DFT results

Formula & Space group & Case & Functional & Result & lab value \\
\hline
SrMgTe2 & #166 & - & B3LYP & theoretical E_g^dir 3.242 eV & - \\
CdGa4P4Se & R3m & +1% uniaxial strain along [0001] & DD-r2SCANH & theoretical E_g^dir 2.219 eV & - \\
ordered Sn0.5Ge0.25Si0.25(110) & #122 & d_slab = 6.4 Å, hydrogen termination & HISS & theoretical E_g^dir 2.208 eV & - \\
Cu2MgGeTe4 & #121 & - & HSE & theoretical E_g^dir 1.008 eV; harmonic mean of the directional hole effective masses 0.216 m₀ & - \\
SrCaMgP2 & #36 & - & DD-r2SCANH & theoretical E_g^dir 2.448 eV & - \\
AlPTe3Se & #1 & - & DSH & theoretical E_g^dir 1.438 eV & - \\
Sr3Mg2Ag2P4 & #164 & - & HSE & theoretical E_g^dir 1.336 eV & - \\
ordered In0.4Ga0.6As0.6Sb0.4(100) & #44 & d_slab = 8.5 Å & r²SCAN & theoretical E_g^dir 1.055 eV & - \\
ordered Ga0.5Al0.5N & #129 & (001) in-plane biaxial strain of +0.8% & HSE & theoretical E_g^dir 3.469 eV & - \\
ordered In0.4Ga0.4Al0.2P & #160 & - & HSE & theoretical E_g^dir 1.762 eV & - \\
Ba2CaSbBr2Cl & #123 & fixed Sr2CaSbBr2Cl cell & HISS & theoretical E_g^dir 1.303 eV & - \\
GaAl2N2P & #4 & - & HSE & theoretical E_g^dir 3.796 eV & - \\
In2GaAl2N5 & R3m & +1% uniaxial strain along [1-100] & LDA & theoretical E_g^dir 0.843 eV & - \\
CaTa2O6 & C2/m & - & PBE0 & theoretical E_g^dir 6.482 eV & - \\
InSbO3 & #160 & - & r²SCAN & theoretical E_g^dir 4.137 eV & - \\
CaMg5Se6 & C2/m & - & LDA & theoretical E_g^dir 2.188 eV & - \\
C6H3I3 & #15 & - & r2SCAN+D3(BJ) & theoretical E_g^dir 2.749 eV & - \\
Ge4RuP4 & #1 & - & HSE & theoretical E_g^dir 2.017 eV & - \\
corundum-type indium sulfide & - & - & GW (G0W0@r2SCAN) & theoretical E_g^dir 1.635 eV & In2S3 (β, I41/amd): smallest direct gap 2.03 eV (300 K, optical) \\
C2H4N2O2 & P21/c & at 6 GPa & HSE06+D3 & theoretical E_g^dir 4.676 eV; harmonic mean of the directional hole effective masses 2.187 m₀ & - \\
silver aluminum sulfide (AgAlS2) & #156 & +3% biaxial strain in (0001), no Poisson relaxation & HSE & theoretical E_g^dir 2.875 eV & unstrained AgAlS2 (I-42d): band gap 3.13 eV (single crystal, room-temperature gap) \\
Sn2OF2 & C2/m & - & vdW-DF & theoretical E_g^dir 2.951 eV & - \\
CdHg4SeTe4 & Imm2 & -3% biaxial strain in the (001) plane, other dimensions held & r2SCANh & theoretical E_g^dir 0.263 eV; E_strain 19.15 meV/atom; mean biaxial stress (tension positive) -3.242 GPa & - \\
SrCaNI & #164 & - & HSE & theoretical E_g^dir 3.133 eV; G_VRH 29.91 GPa; Young's modulus E in the Hill approximation 74.97 GPa; total energy with respect to the R-3m structure -0.87 meV/atom; Poisson's ratio from the Hill-averaged bulk and shear moduli 0.253; isotropic aggregate V_P 4.490 km s⁻¹ & - \\
InMoO4F & C2/m & at 6 GPa & HSE & theoretical E_g^dir 5.289 eV & - \\
BeCd2ZnS4 & R3m & - & r²SCAN & theoretical E_g^dir 2.010 eV & - \\
NaNCO & #160 & (0001) in-plane biaxial strain of +1.2% & HSE & theoretical E_g^dir 6.036 eV & - \\
C12Cl8N4S2 & #12 & - & HSE06+D3(BJ) & theoretical E_g^dir 0.971 eV & - \\
Ca2CdPSb & #36 & under uniaxial strain of +1% in the [100] direction, other dimensions fixed & r²SCAN & theoretical E_g^dir 1.143 eV & - \\
CsCl-type strontium telluride & #221 & at 1 GPa & HSE & theoretical E_g^dir 1.022 eV; harmonic mean of the directional hole effective masses 0.262 m₀; median ħω of optical transitions 5.274 eV & SrTe (Fm-3m) at ambient pressure: smallest direct gap 3.6 eV (optical spectroscopy) \\
germanium disulfide (GeS2) & #122 & (110) in-plane biaxial strain of +1.2% & HSE & theoretical E_g^dir 3.853 eV; E_strain 0.992 meV/atom; mean biaxial stress (tension positive) 0.536 GPa & - \\
ordered BaMgSi0.5Ge0.5 & #26 & - & HSE & theoretical E_g^dir 0.399 eV; harmonic mean of the directional hole effective masses 0.200 m₀ & - \\